Computed values

HSE06 gives ruthenium in an interstitial position in molybdenite (MoS2) in P63/mmc a (0/-) acceptor level above the valence band of 0.88 eV, a (0/-) acceptor level below the conduction band of 0.57 eV, a (-/2-) double acceptor level above the valence band of 1.33 eV and a (-/2-) double acceptor level below the conduction band of 0.12 eV.
HISS gives IrMo3Ti4 in Pmmm a DOS within ~0.2 eV of EF of 0.957 states/eV per atom.
HSE06 gives the (110) surface plane of RbOH in Cmc21 (outermost layer H, subsurface O, from the bulk band edges) a surface electron affinity of 0.10 eV.
r2SCAN+rVV10 predicts that melt-quenched amorphous B-N-H (32 at.% N and 31 at.% H, balance B, density 2.405 g/cm³) (remark: a learned potential made the glass; the glass is under strong stress) has an optical relative permittivity ε_opt of 4.74 and a static relative permittivity of 7.81.
r²SCAN predicts that the (011) surface plane of Co2AsP in P21/m has a surface formation energy of 1.07 J/m2.
r2SCAN+rVV10 shifted to the HSE06 gap gives C16H12CuN8 in C2/c a refractive index at 24° from [001] at a wavelength of 589 nm of 1.65, a refractive index nb at 589 nm of 1.67 and a real part of the refractive index at 589 nm with the electric field 15° off the a axis of 1.87.
GGA-PBEsol gives Zn5MgSe2Te4 in P3m1 (under biaxial strain of +1.2% in the (0001) plane) a conduction-band effective mass of 0.11 m_e.
r2SCAN with HSE06 band edges predicts that hydrogen in an interstitial position in Sr3Ge2B6O16 in P-1 (growth conditions most conducive to defect formation) has an E_f(q = +1, EF = E_VBM) of -1.78 eV and an E_f(q = -1, EF = E_VBM) of 5.84 eV.
LDA predicts that TiMgF6 in Fm-3m has a V/N of 13.7 Å³/atom.
r²SCAN predicts that NbPt3 in Pmmn has an average volume of niobium atoms by Bader partitioning of 11.7 Å³ and an average volume of platinum atoms by Bader partitioning of 17.0 Å³.
r²SCAN gives AgCuSrSi2 in I-4m2 a Sr-site Vzz of 1.60 ×10²¹ V/m², a Sr-site field-gradient asymmetry parameter of 0.00, a magnitude of the Sr quadrupole coupling constant of 11.8 MHz, a highest NQR transition frequency for Sr of 1.97 MHz, a Cu-site Vzz of -0.37 ×10²¹ V/m² and a Cu-site field-gradient asymmetry parameter of 0.00.
GGA-PBEsol gives Li3SbSSe3 in R3m an isotropic shear modulus μ (Hill approximation) of 4.76 GPa, a Young's modulus (Voigt–Reuss–Hill average) of 11.94 GPa, a c11 of 13.63 GPa, a c12 of 3.96 GPa and a c13 of 6.37 GPa.
In the lab, Ga3CuNd (I4mm) shows an ordered moment of 2.13 μB (single crystal, for Nd, 0.3 K, single-crystal neutron diffraction). LDA+U gives Ga3CuNd in I4mm a DOS within ~0.2 eV of EF of 0.254 states/eV per atom, a spin polarization ratio near the Fermi energy of -4.66 % and a maximum atom-resolved spin moment of 3.015 μ_B.
r²SCAN gives the (201) surface plane of Pd2CaAs in Pnma a surface formation energy of 0.85 J/m2.
r2SCAN+SOC gives electrons in NH4NaPO3F·H2O in Pc a S at carrier concentration 1e+18 cm⁻³ and T = 900 K of -553 μV/K, a S at carrier concentration 1e+19 cm⁻³ and T = 900 K of -356 μV/K and a S at carrier concentration 1e+20 cm⁻³ and T = 900 K of -171 μV/K.
r²SCAN predicts that Th2Al2C3 in Pnnm has a volume-specific absorption cross-section σ_abs/V of a small sphere in H₂O (400–700 nm) of 9.8 μm²/μm³ and a volume-specific absorption cross-section σ_abs/V of a small sphere in H₂O (700–1350 nm) of 2.5 μm²/μm³.
r2SCAN+rVV10 predicts that the zinc monoantimonide (100)/copper niobium sulfide (100) interface has a minimum distance across the interface d_min of 2.50 Å.
r2SCAN with HSE06 band edges predicts that vanadium on the magnesium site in Mg3SeS2 in Immm (Wyck. 4i, x/a = 0, y/b = 0, z/c = 0.33) has a number of unpaired electrons (q = +2) of 1, a number of unpaired electrons (q = +1) of 2 and a number of unpaired electrons (q = 0) of 3.
r²SCAN predicts that Ru2Ca3O7 in Cmc21 has a normalized volume derivative of the magnetic moment, (V/M)(dM/dV) of 0.06 and a bulk modulus of 166 GPa.
HSE06 predicts that HfMgLu2Te6 in P-31m has a calculated Eg^dir of 1.88 eV and a calculated SOC-corrected band gap of 0.84 eV.
HSE06+SOC gives holes in CdGaSbS in R3m a S at carrier concentration 1e+18 cm⁻³ and T = 300 K of 333 μV/K, a S at carrier concentration 1e+19 cm⁻³ and T = 300 K of 157 μV/K and a S at carrier concentration 1e+20 cm⁻³ and T = 300 K of 56 μV/K.
r²SCAN predicts that Be17Ti2 in P63/mmc has a C11 of 344 GPa, a C12 of 32.9 GPa, a C13 of 12.8 GPa, a C33 of 367 GPa and a C44 of 150 GPa.
r²SCAN predicts that Zr3Ti3Ga2Si in P-62m has a normalized volume derivative of the magnetic moment, (V/M)(dM/dV) of 8.22 and a bulk modulus of 126 GPa.
r2SCAN with HSE06 band edges predicts that the VNi3/α-Ga2O3 (0001) contact (remark: this method failed its lab check) has a ΦBp of 4.12 eV.